Computed values

HSE06 predicts that Cl2GeIRb in Cm has a calculated band gap Eg of 1.38 eV. PET-OMat-S (machine-learned potential) gives calcite-type BGaO3 in R-3c a volume per atom of 8.9 Å^3/atom. In experiments on BGaO3 (R-3c), the volume is 8.53 Å³/atom (100 K, diffraction). HSE06+D3 gives zabuyelite (CLi2O3) in C2/c an enthalpy of formation of -2.02 eV atom⁻¹. When it is measured, the formation enthalpy is -1215 kJ/mol (monoclinic, 298 K). r2SCAN+rVV10 gives TlF in Pbcm a ρ of 9.07 g/cc, a decomposition energy ΔEd (compound minus competing phases) of -239 meV per atom and a cohesion energy of 3.51 eV atom⁻¹. Measurements on it find a density of 8.36 g/cm³ (orthorhombic) and a cohesive energy of 582 kJ/mol (heats of formation). r2SCAN gives B2CRe in C2/m an enthalpy of formation of 0.69 eV atom⁻¹. r2SCAN predicts that Ge6IrY2 in Amm2 has a ρ of 7.42 g/cc, a cohesion energy of 4.81 eV atom⁻¹ and a density of states at the Fermi level of 0.39 per eV per atom. HSE06 gives BePdF4 in I-4 a calculated band gap Eg of 3.67 eV. PET-OMat-S+D3(BJ) (machine-learned potential) gives B3 OZn (ε_biax = +2.4% in the (001) plane) a wavenumber of the lowest-lying optical phonon at the Brillouin zone centre (negative if imaginary) of 350.2 cm⁻¹, an average κL at room temperature of 50.51 W/m-K, a κL perpendicular to c at room temperature of 50.18 W/m-K, a κph ∥ c at room temperature of 51.16 W/m-K and an orientation-averaged phonon thermal conductivity at room temperature for isotopically pure material of 55.59 W/m-K. Experimentally, unstrained OZn (P63mc) has a thermal conductivity of 54 W/(m K) (single crystal, along c, 300 K). Experimentally, unstrained OZn (wurtzite, P63mc) has a thermal conductivity of 0.54 W/(cm K) (approximate value) and a thermal conductivity of 60 W/(m K) (in the basal plane). r2SCAN+rVV10 predicts that BaS2Te in P-421m has a calculated smallest valence-to-conduction band separation at the same k-point of 1.49 eV. r2SCAN predicts that BiNaPb3 in I4mm has an enthalpy of formation of -0.08 eV atom⁻¹. PBEsol gives L21 Ni2ScSn a near-Fermi-level density of states (DOS, window half-width ≈ 0.2 eV) of 0.632 states/eV per atom, a mean Fermi velocity ⟨vF⟩ of 3.754 10⁵ m/s, a GH of 57.64 GPa, a Young's modulus (Voigt–Reuss–Hill average) of 152.5 GPa, an elastic stiffness constant C11 of 190.2 GPa and an elastic stiffness constant C12 of 120.5 GPa. PW91 gives CaN2Sr2 in I4/mmm a near-Fermi-level density of states (DOS, window half-width ≈ 0.2 eV) of 0.638 states/eV per atom. r2SCAN+rVV10 gives Na2Pd4Pt3S8 in Immm a ρ of 7.01 g/cc, a decomposition energy ΔEd (compound minus competing phases) of 4 meV per atom and a cohesion energy of 4.34 eV atom⁻¹. RPBE against the same mixture predicts that Pd2SbY in Fm-3m (compare: mixture) has a RPBE formation energy with respect to the mixture of competing phases of 81 meV per atom. LDA gives InMg2Pd in F-43m a net magnetic moment μ of 0.00 μB per atom. r2SCAN+rVV10 gives ORb2 in Pnma an enthalpy of formation of -1.12 eV atom⁻¹. Measurements on ORb2 (Fm-3m) find a formation enthalpy of -339 kJ/mol (298 K). r2SCAN predicts that O3PbZr in R3c has a net magnetic moment μ of 0.00 μB per atom. r2SCAN gives C2CdN2Se2 in P21/c a high-frequency relative permittivity of 3.76, a minimum optical phonon frequency at q = 0 of 37 cm⁻¹ and a highest Γ-point phonon frequency including LO–TO splitting of 2206 cm⁻¹. PBEsol gives hexagonal CdTe a calculated minimum direct energy gap of 0.684 eV. In the lab, CdTe (P63mc) shows a band gap of 1.47 eV (film, UV-Vis absorption). PET-OMat-S (machine-learned potential) predicts that PbVO2Se in P4/mmm has a GH of 41.54 GPa, a Young's modulus (Voigt–Reuss–Hill average) of 109.4 GPa, an elastic stiffness constant C11 of 196.9 GPa, an elastic stiffness constant C12 of 175.1 GPa, an elastic stiffness constant C13 of 20.04 GPa and an elastic stiffness constant C33 of 145.4 GPa. PBE gives C4GeHf5 in P63/mmc an enthalpy of formation of -0.89 eV atom⁻¹. LDA predicts that a nanosheet of Sb2SnTe4 in R-3m (2-layer) has a cleavage energy Ecl of 0.41 J/m^2. PBEsol predicts that a (110) slab of ClNa (4.0 Å slab) has a calculated band gap Eg of 4.53 eV. Experimentally, bulk ClNa (Fm-3m) has a band gap of 9.0 eV. Boltzmann equation in r2SCAN+rVV10 gives tetragonal SeTl in I4/mcm (temperature: 300) a directionally averaged lattice thermal conductivity κL at room temperature from the r2SCAN phonon BTE of 0.57 W/m-K. In the lab, SeTl (I4/mcm) shows a thermal conductivity of 0.5 W/(m K) (300 K). a learned potential, quasi-harmonic to first order, on a structure that the potential relaxed and DFT didn't gives ScSnZr2 in Cmcm an orientationally averaged coefficient of linear thermal expansion α at room temperature from a machine-learned interatomic potential of 9.4 ppm/K, a mean linear thermal expansion coefficient from 300 to 1000 K predicted by a machine-learning potential of 9.7 ppm/K, a thermodynamic Grüneisen parameter at room temperature computed with a machine-learned interatomic potential of 1.52, a thermal pressure coefficient at room temperature from a machine-learning potential of 2.73 MPa/K, an axial thermal expansivity along a at room temperature using a machine-learned force field of 6.1 ppm/K and a linear thermal expansivity parallel to b at room temperature (machine-learned force field) of 13.8 ppm/K. PET-OMat-S (machine-learned potential) predicts that O3SnSr in Imma (ε_biax = -3% in the (001) plane) has a strain energy of 21.11 meV per atom and a mean biaxial stress (tension positive) of -8.615 GPa. B3LYP predicts that GePb3Se4 in I4/mmm has a calculated band gap Eg of 1.30 eV. LDA predicts that AsCaRb in P4/nmm has an enthalpy of formation of -0.90 eV atom⁻¹. MACE-MPA-0 (machine-learned potential) predicts that FeNiPdPt in P4/mmm (1/1 superlattice) has a GH of 88.81 GPa, a Young's modulus (Voigt–Reuss–Hill average) of 231.9 GPa, an elastic stiffness constant C11 of 287.6 GPa, an elastic stiffness constant C12 of 154.7 GPa, an elastic stiffness constant C13 of 161.7 GPa and an elastic stiffness constant C33 of 261.9 GPa. r2SCAN+rVV10 gives Rb2Eu2OTe2 in I4/mmm a ρ of 5.46 g/cc, a decomposition energy ΔEd (compound minus competing phases) of 40 meV per atom, a cohesion energy of 3.97 eV atom⁻¹ and a density of states at the Fermi level of 0.05 per eV per atom. PBEsol predicts that AgAl3 in Cmmm (on the lattice of CuAl3) (remark: doubtful) has a mean Fermi velocity ⟨vF⟩ of 10.04 10⁵ m/s. r2SCAN, for the best-conducting or the mean polarisation predicts that KMoO3 in Pm-3m has an energy ħω_pl of the lowest plasma resonance (highest-conductivity or mean polarisation) of 2.15 eV.